According to DFT (r2SCAN), Pd5Cu5B2 (F-43m) has a g(E$_{F}$) of 0.29 per eV per atom. According to DFT (r2SCAN), BaIrIn$_{2}$ (Cmcm) (remark: without LO-TO splitting) has a maximum zone-center phonon frequency (no LO-TO splitting) of 152 cm-1. At the DFT (r2SCAN) level, SrLa$_{2}$ (P$\bar{3}$m1) shows an absorptive part of the interband relative permittivity at 3 eV of 6.5 and an absorptive part of the interband relative permittivity at 5 eV of 1.8. At the DFT (r2SCAN) level, lithium osmate (R$\bar{3}$c) shows an antiferromagnetic ordering temperature of 677 K, a mean-field transition temperature T$_{MF}$ of 883 K, an asymptotic Curie temperature of -798 K, a magnon bandwidth W of 270 meV and a largest spin-wave velocity of 84 km/s. According to DFT (r2SCAN), barium metatantalate (Pbam) has a Ba RMS displacement per axis at 298 K of 0.107 Å, a Ta RMS displacement per axis at 298 K of 0.059 Å and an O RMS displacement per axis at 298 K of 0.089 Å. According to an estimate of Ce³⁺'s light (r²SCAN+U ΔSCF and a learned potential's force constants, scaled to measurement), Rb5Gd2Sc3O10 (Cmcm) has an estimated E$_{em}$ (Ce³⁺, 5d→4f) of 1.67 eV. At the DFT-PBEsol level, ScInZn2Rh2O8 (C2/m) (remark: doubtful) shows a mean high-frequency relative permittivity of 6.202 and a direction-averaged n(0) of 2.490. At the r²SCAN+U level, MnFeSiO$_{4}$ (Pnma) (300 K) shows a median mean free path of heat carriers of 16 nm, a median group velocity of heat-carrying phonons of 3.3 km/s and a median lifetime of heat-carrying phonons of 4.1 ps. According to DFT (r2SCAN), V$_{4}$WRh (C2/m) has a V$_{zz}$ at the W nucleus of 21.0 ×10²¹ V/m², a η of the EFG at W of 0.28, a V$_{zz}$ at the Rh nucleus of 9.02 ×10²¹ V/m² and a η of the EFG at Rh of 0.25. At the DFT (r2SCAN) level, the (100) surface of La3Ga (Pm-3m) (ending in LaGa over 2 La and, on the other side, ending in 2 La over LaGa) shows a surface energy γ̄ (mean of top and bottom surfaces) of 0.79 J m-2 and a mean surface stress (f$_{xx}$ + f$_{yy}$)/2 (tension positive) of 1.4 N/m. According to r²SCAN+rVV10, Na$_{3}$SrEu$_{2}$Bi$_{3}$ (Amm2) has a net magnetic moment μ of 0.00 μ_B/atom. At the r²SCAN+rVV10 level, Ba6Pt2CuBr3 (C2/m) shows a mean atomic volume of 35.8 Å^3/atom. According to a dielectric-dependent hybrid + SOC, the potassium tantalate/barium titanate heterojunction, (001) orientation, at the in-plane lattice constant of KTaO$_{3}$ (remark: this method failed a lab check: barrier for electrons) has a conduction band offset of BaTiO$_{3}$ with respect to KTaO$_{3}$ of -0.214 eV. According to r²SCAN+rVV10, KLiCeS$_{3}$ (P2$_{1}$/m) has a distance to the convex hull of 40 meV per atom, an E$_{coh}$ of 4.48 eV atom⁻¹ and a ρ$_{calc}$ of 3.07 g/cm3. At the DFT (r2SCAN) level, ScV5Ru6 (Cmmm) shows a magnetisation μ$_{0M}$ of 0.21 T and a spin polarization at the Fermi level of 40 %. At the hybrid DFT (HSE06) level, MgPt5Al2 (I4/mmm) shows a calculated band gap of 0.00 eV. At the r²SCAN+rVV10 level, P63/mmc SrIn2P2(10-12) on Cmcm BaCu4S3(010), fit 2 shows a work of separation of 1.03 J m-2, a shortest interatomic distance across the interface of 2.23 Å and an interface dipole barrier of 1.70 eV. According to DFT (r2SCAN), Hf$_{3}$ZrRu$_{2}$ (P4/mmm) has a C$_{11}$ of 309 GPa, a C$_{12}$ of 81.9 GPa, a C$_{13}$ of 89.1 GPa, a C$_{33}$ of 221 GPa, a C$_{44}$ of 80.6 GPa and a C$_{66}$ of 64.0 GPa. At the r²SCAN+U level, TlW2MoO8 (P-3m1) shows a number of electrons in occupied 6s states per Tl atom of 1.9, a normalized first moment of the occupied Tl 6s projected density of states about the VBM of -3.41 eV, a number of electrons in occupied 6p states per Tl atom of 0.4, a normalized first moment of the occupied Tl 6p projected density of states about the VBM of -4.11 eV, a number of electrons in occupied 5d states per W atom of 3.1 and a normalized first moment of the occupied W 5d projected density of states about the VBM of -5.13 eV. According to r²SCAN+U, Hg2CrPaO6 (R-3) has a net magnetic moment μ of 0.00 μ_B/atom. According to EV93, C$_{4}$H$_{9}$N$_{7}$ (P2$_{1}$/m) (at p = 8 GPa) has a calculated band gap of 4.51 eV. According to HISS+SOC, a (100)-oriented Cs$_{2}$HgClBr$_{3}$ surface (Immm) (8.2 Å thin film) has a surface ionization potential (IP) of 5.97 eV. According to DFT (r2SCAN), Y3MnInS7 (P63) (at 300 K) has an a-axis lattice thermal conductivity of 1.0 W m-1 K-1, a lattice contribution to the b-axis thermal conductivity of 1.0 W m-1 K-1 and a c-axis lattice thermal conductivity of 1.6 W m-1 K-1. According to r²SCAN+U, MnCrV$_{4}$O$_{12}$ (P1) has a number of electrons in occupied 3d states per Mn atom of 5.1, a normalized first moment of the occupied Mn 3d projected density of states about the VBM of -3.47 eV, a number of electrons in occupied 3d states per Cr atom of 4.0, a normalized first moment of the occupied Cr 3d projected density of states about the VBM of -3.76 eV, a number of electrons in occupied 3d states per V atom of 2.9 and a normalized first moment of the occupied V 3d projected density of states about the VBM of -5.49 eV. At the DFT (r2SCAN) level, Pd6Cu3Ag2 (R-3m) shows a modulus of rigidity (G) of 55.0 GPa, a Young's modulus E of 148 GPa, a Poisson's ratio (μ) of 0.35, a ρ$_{calc}$ of 10.9 g/cm3, a B of 161 GPa and an A^U of 1.2. According to r²SCAN+rVV10, a (110)-oriented Ac$_{3}$AlS$_{6}$ surface (Cmc2$_{1}$) has a surface formation energy of 0.72 J m-2. According to DFT (r2SCAN), PbYCuS$_{3}$ (Pnma) (300 K) has a v$_{median}$ of heat carriers along the axis of largest κ of 1.5 km/s and a τ$_{median}$ of heat carriers along the axis of largest κ of 1.2 ps. According to DFT (r2SCAN), La3RhCu2In3 (P-62m) (remark: metallic, and in good metals electrons carry most of the heat) has a Pugh ratio (K/G) of 3.35, a longitudinal acoustic velocity of 3.52 km/s, a transverse sound velocity of 1.62 km/s, a Debye sound velocity v$_{D}$ of 1.83 km/s, a Θ$_{D}$ of 190 K and a theoretical minimum κ$_{L}$ of 0.46 W m-1 K-1. According to DFT (r2SCAN), YPt$_{2}$Al$_{3}$ (C2/m) has a ΔH$_{f}$ of -1.11 eV atom⁻¹. At the PET-MAD-S 1.6 (machine-learned potential) level, InAl$_{2}$BSb$_{4}$ (Amm2) (remark: metallic, and in good metals electrons carry most of the heat; the lattice part leaves out scattering by electrons, so may be too high) shows a min. optical phonon freq. at Γ (imag. as negative) of 34.47 cm-1, an average lattice thermal conductivity at 300 K of 12.69 W m-1 K-1 and an isotropic average of the lattice thermal conductivity tensor at 300 K in the absence of isotopic disorder of 12.92 W m-1 K-1. According to DFT (r2SCAN), Ti$_{2}$Ru$_{3}$AgAl$_{2}$ (P4/mmm) has a ρ$_{ph}$(300 K) in the ab plane of 12.17 μΩ·cm, a c-axis resistivity due to electron-phonon scattering at 300 K of 52.48 μΩ·cm, a λ$_{ep}$ of 0.139 and an electron mean free path λ (300 K) of 25.76 nm. At the hybrid DFT (HSE06) level, Sn on Ge's site next to a vacancy of Si in zinc-blende SiGe (F-43m) (an ordered alloy) (remark: another spin is within 0.1 eV) shows a total magnetic moment in charge state 0 of 2 Bohr magnetons.